Calculated properties

At the PBE force theorem level, L12 Fe$_3$Ge (transition: Curie) shows a Curie-Weiss temperature by the force theorem of 1320 K and a magnon bandwidth by the force theorem of 541 meV.

At the r2SCAN level, AlIrO$_4$ (space group No. 65) shows a depth of absorption at 30.4 nm by TDDFT of 13.7 nm, a depth of absorption at 58.4 nm by TDDFT of 5.7 nm, a reflectance at 30.4 nm by TDDFT of 1.78 % and a reflectance at 58.4 nm by TDDFT of 16.2 %.

According to PBEsol, antiperovskite CInTi$_3$ (space group No. 221) has a volume of 14.8 Å³/atom.

At the PBE+D3(BJ) level, BrCl$_5$Cs$_2$Pb$_2$ (space group No. 139) shows an energy of formation of -1.65 eV/atom.

According to r2SCAN, InSe$_6$U$_2$ (space group No. 71) has a density of 7.16 g/cm³, a cohesive energy of 4.30 eV/atom and a states at Fermi level of 0.13 per eV per atom.

At the PBEsol level, Ca$_2$ClP (space group No. 166) shows a lowest optical phonon at the zone centre (negative if imaginary) of 95.19 cm⁻¹, a mean electronic relative permittivity of 5.747, a mean lattice thermal conductivity at 300 K of 2.414 W/(m K), a lattice thermal conductivity across the c axis at 300 K of 2.815 W/(m K), a lattice thermal conductivity along the c axis at 300 K of 1.612 W/(m K) and a mean lattice thermal conductivity at 300 K with a single isotope of each element of 2.457 W/(m K).

At the PBEsol level, Pt$_3$Rh (space group No. 221) shows a density of states within about 0.4 eV of the Fermi level of 1.570 states/eV per atom, a shear modulus (Hill average) of 97.57 GPa, a Young's modulus (Hill average) of 263.3 GPa, a highest zone-centre vibration of the computed cell of 210.4 cm⁻¹, an energy of mixing from Pt and Rh in the Fm-3m structure of -8.453 meV/atom and a Poisson's ratio (Hill average) of 0.349. Experimentally, Pt3Rh (alloy, Fm-3m) has a Young's modulus of 201.3 GPa (compiled from Darling).

At the HSE06+D3 level, Ba$_3$Hf$_2$O$_7$ (space group No. 65) shows a volume of 15.5 Å³/atom.

According to PBE, MgZn3Se4 (space group I-42m) has an energy of formation of -0.84 eV/atom.

At the r2SCAN level, CaMg2TeO6 (space group R3) (remark: without LO-TO splitting) shows a top optical phonon of 729 cm-1.

According to rev-vdW-DF2, OsSb$_2$ (space group No. 58) has a density of 11.00 g/cm³. Experiment gives it a density of 11.45 g/cm³ (loellingite).

According to HSE06, LaBiO2Te (space group I4mm) has a net moment of 0.00 μB/atom.

According to HSE06, LuO(OH) (space group Pnma) has a calculated least direct gap of 5.52 eV and a density of 8.25 g/cm³.

At the AM05 level, Al$_2$CaGa$_2$ (space group No. 164) shows a density of states within about 0.2 eV of the Fermi level of 0.471 states/eV per atom.

At the r2SCAN+rVV10 level, HoZrSb (space group I4/mmm) shows a spin polarisation of the current, negative for the minority spin of 0.0 %, a root-mean-square Fermi velocity of 3.15 10⁵ m/s, a lowest plasma frequency of any direction of 2.70 eV, a resistivity times mean free path of 16.0 10⁻¹⁶ Ω m², a resistivity times mean free path, along the best axis of 13.9 10⁻¹⁶ Ω m² and a resistivity times mean free path, along the worst axis of 23.3 10⁻¹⁶ Ω m².

According to PBE, a (010)-oriented ordered Zr$_{0.5}$Ti$_{0.5}$O$_2$ surface (space group No. 18) (7.7 Å thin film) has a mean distance to the nearest neighbour of 1.927 Å, a distance between the film's outermost nuclei of 6.725 Å and a shortest distance between two atoms of 1.817 Å.

According to r2SCAN, CaN$_4$Pa$_2$ (space group No. 62) has an energy of formation of -1.81 eV/atom.

According to r2SCAN+U, ClF$_2$Mo (space group No. 141) has an energy above competing phases of 26 meV/atom.

At the r2SCAN level, NiO$_6$Pr$_2$Pt (space group No. 14) (remark: 4f moments left out) shows a net moment of 0.00 μB/atom.

According to SevenNet-l3i5 (machine-learned potential), Hf3W3Si2C4 (space group P3m1) has a lowest optical phonon at the zone centre (negative if imaginary) of 46.56 cm⁻¹.

At the PET-OMat-S (machine-learned potential) level, AsIn$_2$N (space group No. 160) (ε$_{biax}$ = -3% in the (0001) plane) shows a lowest optical phonon at the zone centre (negative if imaginary) of 52.24 cm⁻¹.

According to r2SCAN, Na2CuTaO4 (space group P2/c) has a volume of 12.6 Å³/atom.

At the r2SCAN+rVV10 level, BrOTl (space group No. 59) shows a density of 7.27 g/cm³, an energy above competing phases of -5 meV/atom and a cohesive energy of 2.96 eV/atom.

According to optB86b-vdW, AgLi (space group No. 141) has a density of 5.99 g/cm³, an energy above competing phases of -15 meV/atom and a states at Fermi level of 0.31 per eV per atom. Experimentally, AgLi (CsCl type, Pm-3m) has a density of 5.99 g/cm³.

At the r2SCAN+U level, NaNiF3 (space group Pnma) shows a largest atomic moment of 1.74 μB, a magnetisation of 0.00 T and a lead of parallel spins over the best other order of -40 meV per magnetic atom. When it is measured, the ordered moment is 2.2 μB (perovskite, for Ni, neutron diffraction). When NaNiF3 (phase not stated) is measured, the saturation moment per atom is 0.0118 μB (in a saturating field, 77 K, weak ferromagnetic moment of canted antiferromagnet).

According to r2SCAN, AlZn (space group No. 194) has a width of the hyperbolic range of photon energy of 0.00 eV, a chroma C* of 1, a lightness L* of 95, a redness a* of 0.00, a yellowness b* of -1 and a least plasma energy over polarisations of 8.95 eV.

According to HSEsol, AgI (space group No. 156) has a calculated least direct gap of 1.43 eV, a density of 5.93 g/cm³ and an energy above competing phases of 41 meV/atom. In the lab, AgI (P63mc) shows a band gap of 2.8 eV. In the lab, AgI (iodargyrite, P63mc) shows a density of 5.683 g/cm³ (X-ray).

According to r2SCAN+U, Co$_5$H$_2$O$_8$ (space group No. 10) has a density of 5.53 g/cm³ and an energy above competing phases of 67 meV/atom.

According to r2SCAN, Ag$_2$F$_4$Mg (space group No. 139) has a change of the mean refractive index with pressure of 3.65 10⁻³ per GPa, a largest stress-optic coefficient of 5.76 per TPa, a largest acousto-optic figure of merit for longitudinal sound of 2.50 10⁻¹⁵ s³/kg and a largest Brillouin figure n⁷p²/ρv of 43.1 10⁻⁹ m² s/kg.

According to r2SCAN, Mg$_2$Ni$_3$O$_5$ (space group No. 166) has a bulk modulus of 196 GPa.

According to r2SCAN, AlB$_9$Ce$_2$ (space group No. 65) (remark: the magnetic order is undecided) has a largest atomic moment of 1.01 μB, a magnetisation of 0.09 T and a size of the spin polarisation at Fermi level of 27 %.

At the PBEsol level, InLuO$_3$ (space group No. 167) (remark: without LO-TO splitting) shows a top optical phonon of 599 cm-1.